First-principles data

ε-TiH2 (I4/mmm) / DFT-PBEsol / theoretical energy band gap 0.00 eV; vs expt.: TiH2 (phase not stated): band gap = 0 eV (a metal, no gap)
NaNCO (R3m), +0.75% (0001) biaxial strain / DFT-PBEsol / theoretical energy band gap 4.38 eV
BeSiO3 (Aem2) / r2SCAN0 / theoretical energy band gap 8.81 eV
AlBNP (P-6m2) / hybrid DFT (HSE06) / theoretical energy band gap 0.44 eV
Sc2Nb3Si4 (Pnma) / DFT (r2SCAN) / theoretical energy band gap 0.00 eV
Ba3VO5 (I4/mcm) / r2SCAN+U / theoretical energy band gap 1.04 eV
Ta3Te2 (Cmme) / r2SCAN+rVV10 / theoretical energy band gap 0.00 eV
CsAu (Pm-3m), +2.4% (110) biaxial strain / DFT-PBEsol / theoretical energy band gap 0.80 eV; vs expt.: unstrained CsAu (Pm-3m): optical gap = 2.6 eV (optical absorption)
LuMgPt (Pnma) / DFT (r2SCAN) / theoretical energy band gap 0.00 eV
Rb2CuFeCl6 (I4/mmm) / r2SCANh / theoretical energy band gap 1.34 eV
RbEuS2 (R-3m) / DFT (r2SCAN) / theoretical energy band gap 0.00 eV
rocksalt SrSe (Fm-3m), under an applied pressure of 6 GPa / PBE+D3(BJ) / theoretical energy band gap 1.88 eV; vs expt.: SrSe (NaCl structure, Fm-3m) at ambient pressure: band gap = 3.81 eV (2 K, indirect, X-Gamma)
SnS (P2_1/m) / hybrid DFT (HSE06) / theoretical energy band gap 0.66 eV; vs expt.: SnS (Pnma): band gap = 1.06 eV (single crystal, 300 K, indirect, XPS and IPES)
ScAlN2 (P-4m2) / GW (G0W0 from PBE) / theoretical energy band gap 3.11 eV
MgIn2Se4 (R3m) / HSE06+D3 / theoretical energy band gap 1.11 eV
Föppl-structure LiO / DFT (LDA) / theoretical energy band gap 2.29 eV; vs expt.: optical gap = 3.0 eV (powder, 295 K, UV/Vis diffuse reflectance)
NaSrTaS4 (I-4) / r2SCANh / theoretical energy band gap 2.79 eV
InPF6 (R-3m) / DD-r2SCANH with spin-orbit coupling / theoretical energy band gap 7.84 eV
CuMgF5 (C2/c) / hybrid DFT (HSE06) / theoretical energy band gap 3.31 eV
Ni5Co3O10 (Cm) / r2SCAN+U / theoretical energy band gap 0.00 eV
YCuOSe (P4/nmm) / an optimally tuned hybrid with spin-orbit coupling / theoretical energy band gap 2.79 eV; vs expt.: optical gap = 2.58 eV (polycrystal, bulk sample)
zincblende LiI / GW (G0W0 from PBE) / theoretical energy band gap 6.38 eV; vs expt.: LiI (Fm-3m): band gap = 5.9 eV
(NO2)AgF4 (P-1) / hybrid DFT (HSE06) / theoretical energy band gap 3.56 eV
Ba2BiSb2 (Immm) / DFT-PBEsol / theoretical energy band gap 0.00 eV
SnGeS2 (Pmc21) / GW (G0W0 from r2SCAN) / theoretical energy band gap 1.64 eV
BeZnSeTe (R3m), uniaxial [0001] strain of +2% / HSE06@PBE / theoretical energy band gap 2.26 eV
CdAl2Te4 (I-42m) / hybrid DFT (HSE06) / theoretical energy band gap 2.14 eV
Ca2MgWO6 (Fm-3m) / PBEsol0 / theoretical energy band gap 4.93 eV
HfTa2C3 (P-3m1) / DFT (LDA) / theoretical energy band gap 0.00 eV
Ca2ZnP2 (Pmmn) / hybrid DFT (HSE06) / theoretical energy band gap 1.18 eV
AlSb (F-43m), +1.5% uniaxial strain along [001] / PBEsol+SOC / theoretical energy band gap 0.86 eV; vs expt.: unstrained AlSb (F-43m): band gap = 1.6 eV (300 K)
Hg2MgZnS4 (P3m1), superlattice, 2/2 stacking / optB88-vdW / theoretical energy band gap 0.55 eV